Copper
Ionization energy: 7.73 eV

Zinc
Ionization energy: 9.39 eV

Gallium
Ionization energy: 6.00 eV

Germanium
Ionization energy: 7.90 eV

Arsenic
Ionization energy: 9.79 eV

Selenium
Ionization energy: 9.75 eV